formula	symmetry	system	method	remark	result	observed
monoclinic Ni3Pd7	C2/m, no. 12	-	PBEsol+DMFT at 600 K with a fixed double counting	-	minimum of the magnetic-ion character at the VBM and at the CBM (DMFT, 0 if gapless or if the gap is set by a wide band) 0.00 %	-
cubic Hf6PtAu	Pm-3, no. 200	-	r2SCAN	-	N(EF) including spin-orbit coupling 0.90 per eV per atom	-
monoclinic Pd4PtBi2	C2/m, no. 12	-	r2SCAN	-	average Bader volume per Pd atom 17.8 Å^3; average Bader volume per Pt atom 18.9 Å^3; average Bader volume per Bi atom 20.9 Å^3	-
monoclinic MgSi3	P21/m, no. 11	-	r2SCAN	-	energy relative to competing phases 69 meV per atom; cohesion energy 3.94 eV per atom	-
tetragonal Mg3YCu4	P4/mmm, no. 123	-	HSE06	doubtful: it includes the strain energy of another functional's geometry	enthalpy of formation -0.11 eV per atom	-
tetragonal La2Cu3InGe4	P-4m2, no. 115	-	r2SCAN	-	reflectivity (450 nm) 54 %; reflectivity (550 nm) 54 %; reflectivity (633 nm) 54 %; reflectivity (650 nm) 54 %	-
CaFe2O4-type strontium indate	-	-	r2SCAN	-	average electron effective mass 0.28 m₀	-
anatase TiO2	I41/amd	Al on Ti's site next to N on O's site	r2SCAN	-	association energy ((Al_Ti-N_O) (q = +4) from Al_Ti (q = -1) + N_O (q = +5), positive = bound) 0.93 eV; association energy ((Al_Ti-N_O) (q = +1) from Al_Ti (q = -1) + N_O (q = +2), positive = bound) 0.60 eV; association energy ((Al_Ti-N_O) (q = -2) from Al_Ti (q = -1) + N_O (q = -1), positive = bound) -0.36 eV	-
monoclinic Pb2FeO2BrCl	Cm, no. 8	-	r2SCAN+U+rVV10	-	modulus of the Fe atomic spin moment with SO coupling 3.29 μ_B	-
Cs5USe5	C2/m	-	r2SCAN+rVV10	-	average Bader charge of Cs 0.76 e; average Bader charge of U 2.04 e; average Bader charge of Se -1.17 e	-
monoclinic Ba2RuO2Se2	C2/m, no. 12	-	HSE06	-	calculated minimum direct band gap 2.01 eV	-
ZB gallium arsenide	-	Se_As-V_As pair	HSE06	the host may rearrange around Se_As–v_As(0); Se_As–v_As can rearrange into a lower defect; v_As can rearrange into a lower defect	association energy (Fermi level in the middle of the gap, positive = bound) 0.33 eV; association energy (neutral pair from neutral constituents, positive = bound) 1.28 eV	-
CdSiAs2(110)/AlGaAs2(100) [zincblende (110)] heterojunction	-	-	HSE06	not checked against measurements	valence band offset Ev(film) − Ev(substrate) 0.06 eV; conduction band offset Ec(film) − Ec(substrate) -0.24 eV	-
film of InAs(110) on InGaAs2(100) [zincblende (110)], lattice match 3	-	-	r2SCAN+rVV10	-	ideal work of separation 0.80 J/m2; minimum distance across the interface 2.45 Å; interface dipole barrier -0.20 eV	-
tetragonal Mn7GaN2	P4/mmm, no. 123	-	r2SCAN+DMFT at 600 K with a fixed double counting	-	minimum of the magnetic-ion character at the VBM and at the CBM (DMFT, 0 if gapless or if the gap is set by a wide band) 0.00 %; DMFT average long-lived local moment per Mn atom 2.89 μ_B	-
hexagonal Ni2CuSn	P63/mmc, no. 194	-	HSEsol	-	volume 13.5 Å³/atom	Ni2CuSn (Fm-3m): volume 13.05 Å³/atom (diffraction)
KCr5S8	C2/m	-	r2SCAN	-	magnetic moment 0.00 μ_B/atom	-
YCu2Sn	P63/mmc	-	r2SCAN	-	spectral position of the reflectivity minimum 740 nm; reflectance R(λ_dip) 38 %	-
triclinic PdAm(IO3)4	P1, no. 1	-	r2SCAN	-	on-site magnetic moment m_Pd 0.53 μ_B; on-site magnetic moment m_Am 5.69 μ_B	-
tetragonal Sn3O4 (tritin tetroxide)	P42/mbc, no. 135	-	HSE06	-	calculated minimum direct band gap 2.44 eV	-
(11-21)-oriented hexagonal Ti3Fe3GaSi2 surface	P-62m, no. 189	-	r2SCAN	-	surface energy σ 2.14 J/m2	-
orthorhombic MoO2Cl2·H2O	Pmn21, no. 31	electron transport	r2SCAN with spin–orbit coupling	-	absolute Seebeck coefficient S(T = 300 K) at doping level N = 1e+18 cm⁻³ -759 μV K⁻¹; absolute Seebeck coefficient S(T = 300 K) at doping level N = 1e+19 cm⁻³ -561 μV K⁻¹; absolute Seebeck coefficient S(T = 300 K) at doping level N = 1e+20 cm⁻³ -362 μV K⁻¹; absolute Seebeck coefficient S(T = 300 K) at doping level N = 1e+21 cm⁻³ -159 μV K⁻¹	-
rhombohedral ordered Sr0.5Ca0.5O	R-3m, no. 166	-	r2SCAN	doubtful	lattice thermal conductivity (κxx + κyy + κzz)/3 at 300 K 8.669 W m⁻¹ K⁻¹; κ_lat ⊥ c at 300 K 8.740 W m⁻¹ K⁻¹; κph ∥ c at 300 K 8.526 W m⁻¹ K⁻¹; orientation-averaged phonon thermal conductivity at 300 K for isotopically pure material 8.730 W m⁻¹ K⁻¹	-
cubic Zr6Cu7Zn16	Fm-3m, no. 225	point defect V_Zn (q = 0), Wyckoff position 32f (0.12, 0.12, 0.12), in the Zn-rich limit	r2SCAN	ends as Cu on Zn's site beside a vacancy of Cu	defect formation energy without geometry optimisation 1.84 eV; Δμ_tot 0.0 μ_B	-
cubic ScRu2Ga	Fm-3m, no. 225	-	r2SCAN	-	n(Ga 4p) per atom summed over filled states 2.2; normalized first moment of the occupied Ga 4p projected density of states about EF -3.13 eV	-
SrCaF4	P4/mmm	-3% biaxial strain in the (001) plane	LDA	-	calculated minimum direct energy gap 6.792 eV	-
monoclinic ScV2O6	Cm, no. 8	-	r2SCAN+U shifted to the HSE06 gap	-	refractive index for 589 nm light polarised parallel to the b-axis 2.25; refractive index n for 589 nm light polarised at 6° to the c axis 2.28; n(589 nm) nearly ⊥ bc 2.37	-
Rb2CuVS4	Fddd	at 600 K	r2SCAN+rVV10	-	lattice thermal conductivity 0.65 W m⁻¹ K⁻¹; lattice thermal conductivity κ_pure of isotopically pure material 0.65 W m⁻¹ K⁻¹; lattice thermal conductivity at a crystallite size of 100 nm 0.61 W m⁻¹ K⁻¹; lattice thermal diffusivity (D_lat) 0.42 mm²/s; ρc_v 1.56 MJ/(m³ K); anharmonic linewidth/frequency (heat-capacity-weighted, %) 7.1	-
triclinic AgPdCl4	P-1, no. 2	-	HSE06	-	calculated minimum direct band gap 1.35 eV	-
tetragonal Ni3RhGa4	I4/mmm, no. 139	-	r2SCAN	-	Ni–Ga nearest-neighbor distance 2.46 Å; Rh–Ga nearest-neighbor distance 2.57 Å	-
cubic ScTiPdPt	F-43m, no. 216	-	r2SCAN	-	calculated bandgap energy 0.00 eV	-
tetragonal Y2Mo2O7	I41/a, no. 88	-	r2SCAN+U	-	average linear thermal expansion coefficient at 100 K 5.5 10⁻⁶/K; average linear thermal expansion coefficient at 200 K 8.3 10⁻⁶/K; average linear thermal expansion coefficient at 300 K 9.6 10⁻⁶/K; average linear thermal expansion coefficient at 400 K 10.3 10⁻⁶/K; average linear thermal expansion coefficient at 500 K 10.6 10⁻⁶/K; average linear thermal expansion coefficient at 700 K 11.0 10⁻⁶/K	-